Computed values

[r²SCAN] CsBr2F (P4/mmm): computed band gap = 2.14 eV
[PET-OMAD-S (machine-learned potential)] Mn2B (manganese boride) (I4/mcm): shear modulus (Hill average) = 167.8 GPa, Young's modulus (Hill average) = 425.4 GPa, elastic constant C11 = 515.3 GPa, elastic constant C12 = 192.9 GPa, elastic constant C13 = 207.9 GPa, elastic constant C33 = 496.9 GPa
[LAK] zinc blende CdTe, under 3 GPa: mean electron mass = 0.10 electron masses [lab value: CdTe (zincblende, F-43m) at ambient pressure: electron mass = 0.11 m_e (300 K)]
[r2SCAN+rVV10] Tl2HfSe3 (thallium hafnium selenide) (P2_1/m), temperature: 300: share of the heat-carrying phonons' scattering that is by four-phonon collisions at 300 K by the Boltzmann equation in r2SCAN = 12 %, free path beyond which half of the heat is carried at 300 K by the Boltzmann equation in r2SCAN = 10.1 nm
[PBEsol] chalcopyrite CdGeP2: computed band gap = 0.80 eV [lab value: band gap = 1.8 eV (chalcopyrite, 298 K)]
[revPBE] zinc blende ZnTe (remark: without LO-TO splitting): top optical phonon = 161 cm⁻¹ [lab value: highest zone-centre phonon = 177 cm⁻¹ (zinc blende, single crystal, 300 K, off-resonance Raman)]
[LDA] cubic Rb2Se: mean electron mass = 0.29 electron masses
[PBEsol] B2 RuGa (Pm-3m), +2% biaxial strain in the (110) plane, other dimensions held: lowest optical phonon at the zone centre (negative if imaginary) = 189.2 cm⁻¹, electron-phonon coupling constant λ = 0.740, electrons' mean free path at 300 K = 4.353 nm
[r²SCAN] rock salt NbC (Fm-3m): volume = 11.3 Å³ per atom [lab value: volume = 11.16 Å³/atom (diffraction)]
[rVV10] TiTaSe4 (titanium tantalum selenide) (P-3m1): computed band gap = 0.00 eV
[derived from r2SCAN and from AFQMC on cohesion (with the RPA's size correction)] MgTeO4 (P2/c): cohesive energy by AFQMC per volume = 0.389 eV/Å³
[PBE] Al5P3As2 (R3m): lattice constant a = 3.956 Å, lattice constant c = 48.46 Å, density = 2.865 g/cm³, mean distance to the nearest neighbour = 2.406 Å, shortest distance between two atoms = 2.386 Å
[r2SCAN+rVV10] CsYZnTe3 (cesium yttrium zinc telluride) (Cmcm): mean energy of the longitudinal polar phonons = 19 meV, static permittivity behind the polarons = 11.2
[PBEsol] Ta2TiC3 (tantalum titanium carbide) (P-3m1): lattice constant a = 3.113 Å, lattice constant c = 7.591 Å, density = 11.62 g/cm³, mean distance to the nearest neighbour = 2.192 Å
[r²SCAN] NaCl-type ThAs: density = 9.39 g/cm³, energy above competing phases = -232 meV/atom, cohesive energy = 5.99 eV/atom, states at Fermi level = 0.65 per eV per atom
[PBE+D3(BJ)] TiSnS4 (titanium tin sulfide) (P2/m), two-dimensional structure, 2 monolayers (remark: doubtful): work function = 6.37 eV
[the Bethe-Salpeter equation (on r2SCAN's bands)] SrPa2O6 (P-3m1): binding energy of the lowest singlet exciton by the Bethe-Salpeter equation = 1.021 eV, height of the first bright exciton above the lowest singlet = 0.000 meV, total oscillator strength of the first bright exciton = 0.26 per nm³, best-polarised oscillator strength of the first bright exciton = 0.4 per nm³, height of the lowest singlet exciton above the lowest triplet = 296.5 meV
[Stillinger-Weber (force field)] Cd3Hg3S5Te (P3m1): lowest optical phonon at the zone centre (negative if imaginary) = 29.44 cm⁻¹
[PBEsol] α-LiAlO2 (R-3m): computed smallest direct gap = 6.500 eV
[PBEsol] Pb2CoZnS4 (P4/mmm) (remark: doubtful): largest spin moment on one atom = 1.303 μB
[r2SCAN linear response, Monte Carlo] CsVI3 (cesium vanadium iodide) (P6_3/mmc), transition: Néel: Néel temperature by linear response = 43 K [lab value: Néel temperature = 32 K (CsNiCl3 type, interchain ordering)]
[HSE06@PBE] BeZnSeTe (P3m1), +1.5% equibiaxial strain in (0001), other strain components zero: computed smallest direct gap = 2.091 eV
[r²SCAN] Fe3InN (iron indium nitride) (Pm-3m): energy of formation = 0.01 eV per atom
[PBEsol] antifluorite K2O: bulk modulus = 31 GPa
[PBEsol, from the optical spectrum] CaPdCuGe2 (calcium palladium copper germanide) (I-4m2), wavelength: 633, thickness: 10: plasma energy of the free electrons = 5.70 eV
[a learned potential, quasi-harmonic to first order, on a structure that the potential relaxed and DFT didn't] Nd4N3S (Pm-3m): mean linear thermal expansion at 300 K by a learned potential = 16.0 10⁻⁶/K, mean linear thermal expansion from 300 to 1000 K by a learned potential = 16.7 10⁻⁶/K, mean Grüneisen parameter at 300 K by a learned potential = 2.98, thermal pressure coefficient at 300 K by a learned potential = 6.11 MPa/K, thermal expansion along a at 300 K by a learned potential = 16.0 10⁻⁶/K, thermal expansion along b at 300 K by a learned potential = 16.0 10⁻⁶/K
[r2SCAN+rVV10] MgH2F4 (Pmn2_1): net moment = 0.00 μB per atom
[PBEsol] La-Lu-Sn compound La2LuSn (P4/mmm): resistivity at 300 K of a square wire 8 nm wide = 74.6 μΩ cm
[HSE (33% exact exchange) defect energies in mass action] GaSb (dopant: Be, doping density: 10^20.68/cm³, growth: 700 °C at anion share 0.92) (remark: in holes, at the solubility limit): log10 of the doping limit per cm³ = 20.20
[r2SCAN+rVV10] CsZnH3 (cesium zinc hydride) (Immm): volume = 21.1 Å³ per atom
[PET-OMat-S+D3(BJ) (machine-learned potential)] Ba2PI (R-3m): lowest optical phonon at the zone centre (negative if imaginary) = 57.25 cm⁻¹
[WC] Hf-Ni compound HfNi2 (Fd-3m), at the lattice parameters of HfW2: net moment = 0.00 μB per atom